DFT results

Crystal & Symmetry & System & Functional & Remark & Result & expt. \\
\hline
Bi3IO4 & Pna21 & - & hybrid DFT (HSE06) & - & calculated direct gap Eg^dir 3.69 eV; calculated band gap with SOC 3.12 eV & - \\
Na2LiUS4 (sodium lithium uranium sulfide) & P2/m & - & DFT (r2SCAN) & - & calculated direct gap Eg^dir 1.05 eV; calculated band gap with SOC 0.80 eV & - \\
paralaurionite (ClHOPb) & - & - & hybrid DFT (HSE06) & - & calculated direct gap Eg^dir 3.78 eV; calculated band gap with SOC 3.49 eV; calculated spin-orbit-corrected direct band-gap energy 3.49 eV & - \\
C13H16F3NO & P-1 & - & hybrid DFT (HSE06) & - & calculated direct gap Eg^dir 4.95 eV; calculated band gap with SOC 4.95 eV & - \\
BiCuOSe & P4/nmm & on the r2SCAN structure & DD-r2SCANH & - & calculated direct gap Eg^dir 1.07 eV & - \\
SmNbO4 (samarium niobium oxide) & C2/c & - & hybrid DFT (HSE06) & 4f levels left out & calculated direct gap Eg^dir 5.35 eV & band gap = 4.95 eV (monoclinic fergusonite, powder, UV-vis diffuse reflectance) \\
As2Ge5Te8 & C2 & - & hybrid DFT (HSE06) & - & calculated direct gap Eg^dir 0.55 eV; calculated band gap with SOC 0.43 eV & - \\
InLi4O6Sb & C2 & - & DFT (r2SCAN) & - & calculated direct gap Eg^dir 4.03 eV; calculated band gap with SOC 3.83 eV & - \\
Ca3Cl8Ge & R-3m & - & r2SCAN+rVV10 & - & calculated direct gap Eg^dir 4.22 eV & - \\
stannite BeCu2S4Sn & - & - & hybrid DFT (HSE06) & - & calculated direct gap Eg^dir 1.16 eV; calculated band gap with SOC 1.15 eV; calculated spin-orbit-corrected direct band-gap energy 1.15 eV & - \\
Cu2HgSeSnTe3 & Cm & - & hybrid DFT (HSE06) & - & calculated direct gap Eg^dir 0.35 eV & - \\
RbAgPuS3 (rubidium silver plutonium sulfide) & P21/m & - & hybrid DFT (HSE06) & - & calculated direct gap Eg^dir 1.04 eV & - \\
CaScPu2O8 & P2 & - & r2SCAN+U & - & calculated direct gap Eg^dir 1.02 eV; calculated band gap with SOC 0.68 eV & - \\
RbNa2I3 & Immm & - & hybrid DFT (HSE06) & - & calculated direct gap Eg^dir 4.43 eV; calculated band gap with SOC 4.24 eV; calculated spin-orbit-corrected direct band-gap energy 4.24 eV & - \\
Cl4F2In2Np & C2/m & - & r2SCAN+rVV10 & - & calculated direct gap Eg^dir 1.60 eV; calculated band gap with SOC 1.53 eV & - \\
SrAg2F4 (strontium silver fluoride) & Cmmm & - & DFT (r2SCAN) & - & calculated direct gap Eg^dir 1.58 eV & - \\